When P7 Ru12 Sc2 (P-6) is calculated with r²SCAN, the plasma energy is 2.0 eV, the root mean square Fermi speed is 0.21 ×10⁶ m/s, the states of both spins at Fermi level is 0.52 per eV per atom, the electron phonon coupling lambda is 0.46, the transport electron phonon coupling is 0.45 and the phonon energy below which half of the transport coupling lies is 21 meV. We ran HSE on I5 In1 K2 (C2) and found that its computed band gap is 2.88 eV. When Sc6Ga2ON (Fm-3m) is calculated with r²SCAN, the colour CIELAB (L*) is 76, the colour CIELAB (a*) is 3, the colour CIELAB (b*) is -4 and the colour CIELAB (C*) is 5. We ran HSE06 with spin–orbit coupling on S3 Sn1 Zr1 (Pnma) and found that its undoped Seebeck coefficient (a, 900 K) is 728 μV/K, its undoped Seebeck coefficient (b, 900 K) is -498 μV/K and its undoped Seebeck coefficient (c, 900 K) is 642 μV/K. When Ca1 Cr1 F6 Li1 (P-31c) is calculated with r²SCAN with spin–orbit coupling, the orbital moments (spins along c, Cr) is -0.026 μB and the orbital moments (spins along [1 −1 0], Cr) is -0.026 μB. We ran r²SCAN on Al1 Ni5 (P-62m) and found that its permittivity at 633 nm (ε1) is -11 and its permittivity at 633 nm (ε2) is 19. When Hf2V3Rh (R-3m) is calculated with SevenNet-l3i5 (machine-learned potential), the bulk modulus is 169 GPa. We ran HSE on orthorhombic lanthanum orthoferrite (Pnma) and found that its computed band gap is 3.65 eV. We ran r²SCAN+rVV10 on Bi4 In1 Te7 (P-3m1) and found that its magnetic moment is 0.00 μB/atom. We ran r²SCAN on Mg2 Pd5 Si1 (Pbam) and found that its electrons per atom (filled shells, Pd 4d) is 9.5, its band centre from the Fermi level (filled shells, Pd 4d) is -3.44 eV, its electrons per atom (filled shells, Si 3p) is 3.0 and its band centre from the Fermi level (filled shells, Si 3p) is -4.36 eV. We ran r²SCAN on Ba1 C6 (P63/mmc) and found that its bulk modulus is 147 GPa. When Sn1 Ti3 (Pm-3m) (-0.8% biaxial strain in the (001) plane) is calculated with BEEF-vdW (remark: without LO-TO splitting), the highest zone-center phonon is 245 cm-1. We ran r²SCAN on In1 Mg8 Rh2 (C2/m) and found that its colour CIELAB (L*) is 87, its colour CIELAB (a*) is 1, its colour CIELAB (b*) is 1 and its colour CIELAB (C*) is 1. We ran r²SCAN on Ge1 Pd9 Ti2 (P4/mmm) and found that its electrons per atom (filled shells, Ge 4p) is 2.6 and its band centre from the Fermi level (filled shells, Ge 4p) is -4.53 eV. When the (001) surface of NbIr (P21/m) (19.5 Å film) is calculated with GGA-PBEsol, the density of states within about 0.2 eV of the Fermi level is 0.750 states/eV per atom. We ran r²SCAN+rVV10 on Bi2 Ca2 Pd1 (C2/m) and found that its states at the Fermi level per eV per atom of its element (Ca 3d) is 0.22, its states at the Fermi level per eV per atom of its element (Pd 4d) is 0.26, its states at the Fermi level per eV per atom of its element (Bi 6s) is 0.026 and its states at the Fermi level per eV per atom of its element (Bi 6p) is 0.50. When MnB4 (manganese tetraboride) (Im-3m) is calculated with r²SCAN, the volume is 8.8 Å³/atom. In the lab, MnB4 (C2/m) shows a volume of 7.33 Å³/atom (diffraction). When ZrSn2CuN (P4/mmm) is calculated with GGA-PBEsol (remark: doubtful), the density of states within about 0.2 eV of the Fermi level is 0.450 states/eV per atom. We ran r²SCAN on B3 V1 (R-3m) and found that its resistivity times mean free path along worst axis is 36.3 ×10⁻¹⁶ Ω m². When Al1 Cu1 Hg2 Te4 (I-4) (temperature: 300) is calculated with r²SCAN+rVV10, the lattice thermal conductivity along c at 300 K by the Boltzmann equation in r2SCAN is 1.20 W/(m K). We ran r²SCAN with HSE06 band edges on Al_Ti in lithium niobate-type magnesium metatitanate (remark: further charges may be stable) and found that its unpaired electrons (charge 0) is 1 and its unpaired electrons (charge -1) is 0.00. When Mg2MoWN4 (C2/m) is calculated with GW (G₀W₀@r²SCAN), the computed band gap is 1.38 eV. We ran DD-RSH-CAM on a vanadium-for-gallium substitution in ZnInGaO4 (indium gallium zinc oxide) (R3m) and found that its zero phonon line (hole capture at charge 0) is 2.71 eV, its relaxation energy (hole capture at charge 0) is 1.33 eV, its mean phonon energy (hole capture at charge 0) is 78 meV, its lower bound on the Huang Rhys factor (hole capture at charge 0) is 17.0 and its emission peak if radiative (hole capture at charge 0) is 1.38 eV. We ran r²SCAN on Ba1 Ca2 Zn3 (P4/mmm) and found that its plasma frequency is 4.67 eV, its rms Fermi velocity is 5.72 ×10⁵ m/s, its resistivity times mean free path is 14.4 ×10⁻¹⁶ Ω m², its lowest plasma frequency is 3.66 eV, its highest plasma frequency is 5.10 eV and its resistivity times mean free path along best axis is 12.2 ×10⁻¹⁶ Ω m². We ran r²SCAN on the (101) Mg1 N4 Zr3 surface (I4/mmm) (outermost layer a half layer of MgN, subsurface ZrN) and found that its tensile surface stress averaged over directions is 0.9 N/m. When BaBi4O6Br2 (I4/mmm) is calculated with r²SCAN+rVV10, the states at Fermi level with spin-orbit coupling is 0.14 per eV per atom. We ran r²SCAN on Ag1 Y5 (P4/mmm) and found that its width of hyperbolic range is 0.00 eV and its mean interband ε2 from 800 to 2500 nm is 27. We ran r²SCAN on Au6 Ba2 Cu1 Si1 (R-3m) and found that its states at Fermi level with spin-orbit coupling is 0.46 per eV per atom. We ran MACE-MPA-0 (machine-learned potential) on S_N in Al2 C1 N1 Ta4 (P-3m1) (1 in 4) and found that its substitution energy is 1.67 eV. We ran HSE on Ba2NiTe3O12 (R-3m) and found that its sizes of the largest moments within atomic spheres (Ni) is 1.72 μB. When Ba6 O18 Pt1 Ti5 (P3m1) is calculated with r²SCAN shifted to the HSE06 gap, the refractive index at 589 nm (across c) is 2.28 and the refractive index at 589 nm (along c) is 2.30. When Al2 Au1 Pt1 Ti2 (P-6m2) is calculated with r²SCAN, the site moments (Ti) is 0.64 μB, the site moments (Pt) is 0.04 μB and the site moments (Au) is 0.03 μB.